r2SCAN predicts that wurtzite ZnS [P63mc, no. 186] has a hole effective mass (harmonic mean over directions) of 0.497 m_0. In experiments on it, the hole mass is 0.49 m_e (in the basal plane, top).
r2SCAN gives Te2SeSO8 [Cm, no. 8] (+1% uniaxial strain along [010]) a hole effective mass (harmonic mean over directions) of 3.440 m_0, a total energy per atom referenced to zero strain of 0.944 meV/atom and a uniaxial stress σ (positive in tension) of 2.258 GPa.
PBEsol predicts that GaVO4 [P1, no. 1] has a hole effective mass (harmonic mean over directions) of 4.075 m_0.
r2SCAN predicts that YSc4GaN6 [P2/m, no. 10] (+4.5% uniaxial strain along [100], other dimensions held) has a hole effective mass (harmonic mean over directions) of 0.411 m_0, a total energy per atom referenced to zero strain of 24.87 meV/atom and a uniaxial stress σ (positive in tension) of 14.98 GPa.
r2SCAN gives gamma-TeO2 (+2.25% shear strain between [010] and [100]) a hole effective mass (harmonic mean over directions) of 3.596 m_0, a total energy per atom referenced to zero strain of 0.713 meV/atom and a shear stress of 0.640 GPa.
r2SCAN gives K4Li2AlGaP4 [I222] a hole effective mass (harmonic mean over directions) of 1.975 m_0.
MGGAC gives CdAt2 [R-3m] (remark: doubtful) a hole effective mass (harmonic mean over directions) of 0.783 m_0.
PBEsol gives HfTiSi4C6 [Cm, no. 8] a hole effective mass (harmonic mean over directions) of 1.071 m_0 and a median optical excitation energy of 4.348 eV.
MVS gives Hf2N2Se [Immm, no. 71] a hole effective mass (harmonic mean over directions) of 0.556 m_0.
rev-vdW-DF2 predicts that Sn3Se4S2 [Cm] (remark: doubtful) has a hole effective mass (harmonic mean over directions) of 0.891 m_0.
LDA gives HfSn2PtS8 [C2/m, no. 12] a hole effective mass (harmonic mean over directions) of 0.895 m_0.
rVV10 predicts that Ge6H12N3OP [R3m, no. 160] has a hole effective mass (harmonic mean over directions) of 4.436 m_0, an isotropic shear modulus μ (Hill approximation) of 5.73 GPa, a VRH Young's modulus of 14.99 GPa, a C11 of 19.14 GPa and a C12 of 7.77 GPa.
rev-vdW-DF2 predicts that ScCu2YO4 [P-3m1] (remark: doubtful) has a hole effective mass (harmonic mean over directions) of 6.870 m_0.
r2SCAN predicts that Cu2SiS2Se [Imm2, no. 44] (remark: doubtful) has a hole effective mass (harmonic mean over directions) of 1.098 m_0.
PBEsol predicts that wolframite-type NiWO4 (+4.5% uniaxial strain along [010]) has a hole effective mass (harmonic mean over directions) of 1.035 m_0, a maximum local spin moment of 1.519 Bohr magnetons, a total energy per atom referenced to zero strain of 11.23 meV/atom and a uniaxial stress σ (positive in tension) of 7.821 GPa. When unstrained NiWO4 (P2/c) is measured, the ordered moment is 2.25 μB (single crystal, for Ni, single-crystal neutron diffraction).
AK13 gives NaLi2Ac3Sb3H3 [R3] a hole effective mass (harmonic mean over directions) of 0.704 m_0.
HLE16 gives Cd2BeZnS2Se2 [Pm] a hole effective mass (harmonic mean over directions) of 0.603 m_0.
PBEsol gives LiHg2TlS4 [I-42m, no. 121] a hole effective mass (harmonic mean over directions) of 0.208 m_0, an isotropic shear modulus μ (Hill approximation) of 14.32 GPa, a VRH Young's modulus of 38.86 GPa, a C11 of 53.79 GPa, a C12 of 40.17 GPa and a C13 of 40.25 GPa.
LDA predicts that Cd3ZnTe4 [Cm, no. 8] has a hole effective mass (harmonic mean over directions) of 0.175 m_0.
WC gives Mg2LaCdP3 [P63/mmc] a hole effective mass (harmonic mean over directions) of 0.216 m_0.
PBEsol predicts that NaBa4Ta3O12 [Im-3m, no. 229] (+3% shear strain between [110] and [001]) (remark: doubtful: the result may have an error that comes from the set-up or the analysis) has a hole effective mass (harmonic mean over directions) of 1.063 m_0.
r2SCAN+rVV10 predicts that MnWO4 [P2/c, no. 13] (remark: not the ground state) has a hole effective mass (harmonic mean over directions) of 1.020 m_0 and a maximum local spin moment of 4.262 Bohr magnetons. In the lab, it shows an ordered moment of 4.42 μB (for Mn).
TASK predicts that C10H8BrN3O2 [P21/m, no. 11] (remark: doubtful) has a hole effective mass (harmonic mean over directions) of 5.710 m_0.
r2SCAN gives Cs2Na2MgZnO4 [C2, no. 5] (remark: doubtful) a hole effective mass (harmonic mean over directions) of 2.121 m_0.
LDA gives BiGaO2S [P4mm, no. 99] a hole effective mass (harmonic mean over directions) of 0.741 m_0, an isotropic shear modulus μ (Hill approximation) of 45.52 GPa, a VRH Young's modulus of 120.3 GPa, a C11 of 192.3 GPa and a C12 of 127.4 GPa.
GLLB-SC gives BaSiCl6 [Fm-3m, no. 225] (remark: doubtful) a hole effective mass (harmonic mean over directions) of 3.738 m_0.
TPSS predicts that Al2Ti2O7 [C2/c, no. 15] (at 3 GPa) (remark: doubtful) has a hole effective mass (harmonic mean over directions) of 2.967 m_0.
LDA gives AgBS2 [I-42d, no. 122] a hole effective mass (harmonic mean over directions) of 0.664 m_0 and a highest Gamma-point phonon wavenumber of the calculated cell of 678.0 cm⁻¹.
rVV10 predicts that C3H9ClSi [P21/m, no. 11] (remark: doubtful) has a hole effective mass (harmonic mean over directions) of 1.872 m_0.
LDA+U gives MgVO3 [Cmcm, no. 63] (remark: doubtful) a hole effective mass (harmonic mean over directions) of 6.022 m_0.
GAM predicts that Ba2OTe [P4/nmm] (-3% biaxial strain in the (001) plane, other dimensions held) has a hole effective mass (harmonic mean over directions) of 0.494 m_0, a median optical excitation energy of 5.080 eV, a total energy per atom referenced to zero strain of 20.59 meV/atom and an average in-plane stress (tensile positive) of -3.265 GPa.
MGGAC gives β-KrF2 [P42/mnm] (at 4 GPa) a hole effective mass (harmonic mean over directions) of 1.765 m_0.